A 2D sheet of MoSeTe (two layers, turned 180°, Te over Se) was studied in PBE+D3(BJ) (remark: doubtful), where its VBM depth below vacuum equals 5.47 eV.
The (001) surface of Ge (4.3 Å film, hydrogen-capped) was studied in PBE, where its VBM depth below vacuum equals 5.48 eV.
The (110) surface of zinc-blende GaP (space group F-43m) (9.6 Å film) was studied in PBEsol, where its VBM depth below vacuum equals 5.32 eV. Experiment gives it a surface ionisation energy of 6.01 eV ((110) face).
Within PBE, the (100) surface of ordered InP0.6As0.4 (space group I-4m2, tetragonal) (6.4 Å film) is found to have a VBM depth below vacuum of 5.01 eV.
Within PBEsol, the (010) surface of In2Al2N3P (space group Cm) (5.3 Å film) is found to have a VBM depth below vacuum of 5.33 eV.
A 2D sheet of PbI2 was studied in PBEsol, where its VBM depth below vacuum equals 6.32 eV.
Within r2SCAN, the (100) surface of Na2CuP (space group Cmcm, orthorhombic) is found to have a VBM depth below vacuum of 2.35 eV.
The (110) surface of chalcopyrite CuInSe2 (space group I-42d, tetragonal) (4.2 Å film) was studied in PBE, where its VBM depth below vacuum equals 5.30 eV. Experimentally, CuInSe2 (I-42d) has a surface ionisation energy of 5.65 eV (single crystal, (011) face, photoelectron spectroscopy).
Within WC, the (11-20) surface of InGaNAs (space group R3m) (7.6 Å film) is found to have a VBM depth below vacuum of 5.02 eV.
A 2D sheet of Ge4H was studied in PBEsol, where its VBM depth below vacuum equals 4.36 eV.
Within r2SCAN, the (0001) surface of alpha-quartz-type BeF2 (12.2 Å film) is found to have a VBM depth below vacuum of 10.16 eV.
Within PBEsol, the (010) surface of In2O3 (space group Pbcn) (11.0 Å film) is found to have a VBM depth below vacuum of 6.45 eV. Experiment gives In2O3 (Ia-3) a surface ionisation energy of 8.15 eV.
Within PBE+D3, the (001) surface of MgTe (space group Fm-3m) (9.0 Å film) is found to have a VBM depth below vacuum of 5.03 eV.
Within HSE06, a 2D sheet of ordered MoS0.5Se1.5 (+4% uniaxial strain along a shortest lattice vector) (remark: doubtful) is found to have a VBM depth below vacuum of 5.79 eV.
The (001) surface of anatase HfO2 (13.2 Å film) was studied in PBEsol, where its VBM depth below vacuum equals 5.97 eV.
Within HSE06@PBE, a 2D sheet of ordered Cd0.75Hg0.25Cl1.25Br0.75 (space group Cm, monoclinic) (1 layer) is found to have a VBM depth below vacuum of 8.19 eV.
The (201) surface of BaTaO2N (space group P4/mmm) was studied in r2SCAN+rVV10, where its VBM depth below vacuum equals 4.59 eV.
Within r2SCAN+rVV10, the (100) surface of Cs3YAs2 (space group Ibam, orthorhombic) is found to have a VBM depth below vacuum of 1.74 eV.
A sheet of InGaSe2 was studied in PBE+D3(BJ) (remark: doubtful), where its VBM depth below vacuum equals 6.05 eV.
The (0001) surface of Li2TiN2 (space group P-3m1, trigonal) was studied in r2SCAN, where its VBM depth below vacuum equals 2.07 eV.
A 2D sheet of ordered W0.5Mo0.5S1.5Se0.5 (space group Cm, monoclinic) (2 layers) was studied in HSE06 (remark: doubtful), where its VBM depth below vacuum equals 5.19 eV.
A 2D sheet of 2H-WSSe (space group P6_3mc, hexagonal) (1 layer) was studied in vdW-DF-cx (remark: doubtful), where its VBM depth below vacuum equals 5.34 eV.
Within PBE, the (0001) surface of akimotoite (MgSiO3) (space group R-3) (13.7 Å film) is found to have a VBM depth below vacuum of 5.11 eV.
The (100) surface of ordered MgSn0.5Si0.5N2 (space group I-4, tetragonal) (4.7 Å film) was studied in PBEsol, where its VBM depth below vacuum equals 4.44 eV.